DFT results

In4BAs3Sb2 in Cm, -1% biaxial strain in the (001) plane by HSE06 => calculated band-gap energy 0.25 eV
BaSi0.125Ge0.875O3 in P212121, no. 19, randomly substituted solid solution by HSE06 => calculated band-gap energy 5.51 eV
KTlSiTe2Se in C2/m, no. 12 by r2SCAN+rVV10 => calculated band-gap energy 1.24 eV
ScNbSi (100) surface in I4/mmm, no. 139, 7.7 Å thick film by HSE06 => calculated band-gap energy 0.00 eV
Cd3Pt4Hg in I4/mmm, no. 139 by HSE12 => calculated band-gap energy 0.00 eV
Sc4Ir2Tl in R-3m by HSE06 => calculated band-gap energy 0.00 eV
lanthanum tantalum oxynitride in Fmmm, no. 69 by GW (G₀W₀@r2SCAN) => calculated band-gap energy 1.59 eV [experiment: LaTaON2 (alloy, C2/m): band gap 1.9 eV (optical measurement)]
Na2Rh2NpS6 in C2/m, no. 12 by HSE06 => calculated band-gap energy 2.04 eV